r2SCAN run on Ti2IrGa in F-43m finished: net magnetic moment = 0.50 μB/atom
r2SCAN run on Y2NiZnSi2 in P-6m2 finished: density = 5.23 g/cm³, energy above competing phases = 26 meV/atom, cohesive energy = 4.71 eV/atom, states at Fermi level = 0.69 per eV per atom
r2SCAN run on Sc5Pt2Sb in #140 finished: unscreened plasma energy of free electrons = 1.65 eV, least unscreened plasma energy over polarisations = 1.43 eV, lowest plasmon = 13.86 eV, plasmonic quality −ε1/ε2 at 633 nm = 0.21, sunlight absorbed by an opaque piece = 47 %, daylight through a 10 nm film = 41 %
r2SCAN with spin–orbit coupling run on Ba3In2TeO9 in #71 finished: r2SCAN gap with the coupling = 1.12 eV
HSE06 run on PbZrO3 in #167 finished: calculated smallest direct gap = 3.826 eV, median energy of the optical transitions = 7.737 eV
r2SCAN run on CaZr(BO3)2 in #148, 600 K finished: cubic forces at classical thermal displacements percent of harmonic = 20, four phonon percent of heat carrying phonons scattering = 12, tunnelling percent of conductivity = 14
r2SCAN+rVV10 run on Ba(NH3)2Br2 in R-3m finished: vibrational free energy (50 K) = 191 meV/atom, vibrational free energy (100 K) = 188 meV/atom, vibrational free energy (200 K) = 175 meV/atom, vibrational free energy (298 K) = 155 meV/atom, vibrational free energy (600 K) = 69 meV/atom, vibrational free energy (1000 K) = -88 meV/atom
r2SCAN+rVV10 run on 3R-NbSe2 finished: field gradient Vzz (Nb) = -7.84 ×10²¹ V/m², field gradient's asymmetry (Nb) = 0.00, quadrupole coupling size (Nb) = 60.6 MHz, highest NQR line (Nb) = 10.1 MHz; vs experimental value: NbSe2 (P63/mmc): quadrupole coupling = 62 MHz (for Nb, roughly, for ⁹³Nb, above the charge-density-wave transition, by nuclear magnetic resonance)
r2SCAN run on YB in Cmcm finished: electron phonon coupling lambda = 0.43, three lowest branches share of lambda = 33 %, superconducting temperature = 0.77 K, superconducting temperature anisotropic = 1.2 K, superconducting temperature by McMillan's formula = 0.96 K, superconducting temperature by Allen and Dynes formula = 0.97 K
r2SCAN run on LaFeSi in #62 finished: plasma frequency = 1.56 eV, rms Fermi velocity = 1.86 ×10⁵ m/s, resistivity times mean free path = 40.8 ×10⁻¹⁶ Ω m², lowest plasma frequency = 1.36 eV, highest plasma frequency = 1.82 eV, resistivity times mean free path along best axis = 31.0 ×10⁻¹⁶ Ω m²
r2SCAN run on Cu2ZnGeTeS3 in #8, (2 0 -1) surface (remark: may be polar) finished: surface energy = 0.46 J/m2
HSE06 with spin–orbit coupling run on LiNbO3-type MgTiO3 in R3c, holes finished: Seebeck coefficient at 600 K (doping 1e+18 per cm³) = 784 μV/K, Seebeck coefficient at 600 K (doping 1e+19 per cm³) = 586 μV/K, Seebeck coefficient at 600 K (doping 1e+20 per cm³) = 389 μV/K, Seebeck coefficient at 600 K (doping 1e+21 per cm³) = 205 μV/K
r2SCAN+rVV10 run on KSn3Br7 in #12 finished: band centre from the valence band top (filled shells, Br 4p) = -2.41 eV
HSE06 run on defect chalcopyrite ZnAl2Te4 finished: lattice thermal conductivity in its best direction at 300 K by the Boltzmann equation in HSE06 = 6.34 W/(m K)
r2SCAN with HSE06 band edges run on Al2CS in #122, point defect Co(Al) finished: transition level above valence band (+2/+1) = 0.23 eV, transition level below conduction band (+2/+1) = 2.29 eV, transition level above valence band (+1/0) = 0.76 eV, transition level below conduction band (+1/0) = 1.76 eV, transition level above valence band (0/-1) = 1.75 eV, transition level below conduction band (0/-1) = 0.77 eV
r2SCAN run on DyZn5 in P6/mmm finished: plasma energy = 5.3 eV, root mean square Fermi speed = 0.79 ×10⁶ m/s, states of both spins at Fermi level = 0.29 per eV per atom, electron phonon coupling lambda = 0.43, transport electron phonon coupling = 0.43, phonon energy below which half of the transport coupling lies = 11 meV
r2SCAN+rVV10 run on C8H5CoKO5 in #15 finished: hole mass within layers = 5.9 m_e, hole density of states mass = 6.9 m_e, effective density of valence states at 300 K = 4.5e+20 per cm³, distance to the next valence band of its spin = 0.00 eV, distance to the valence top of the other spin = 0.13 eV
PBEsol run on CdSrPBr in #160 finished: calculated smallest direct gap = 1.306 eV
r2SCAN run on AgGa3 in Pm-3m finished: volume = 17.7 Å³/atom
r2SCAN+U shifted to the HSE06 gap run on Ba6La2Fe4O15 in #9 finished: onset of direct absorption at 1 per μm = 4.03 eV, calculated onset above band gap = 0.16 eV, onset of direct absorption at 10 per μm = 4.88 eV, direct absorption at 589 nm = 0.00 per μm, efficiency of an ideal solar cell 0.5 μm thick by direct absorption = 0.0 %
r2SCAN+U run on Sr2YNpO6 in #14 finished: calculated least direct gap = 1.77 eV, calculated band gap with spin-orbit coupling = 1.57 eV
r2SCAN run on Hf2GeAs3 in #115 finished: states at Fermi level with spin-orbit coupling = 0.29 per eV per atom
r2SCAN run on Nb2VIr in Ama2 finished: formation energy = -0.46 eV/atom
r2SCAN+rVV10 shifted to the HSE06 gap run on PuH2I3 in #2 finished: calculated onset above band gap = 0.23 eV, onset of direct absorption at 10 per μm = 3.57 eV, direct absorption at 589 nm = 0.00 per μm, efficiency of an ideal solar cell 0.5 μm thick by direct absorption = 6.7 %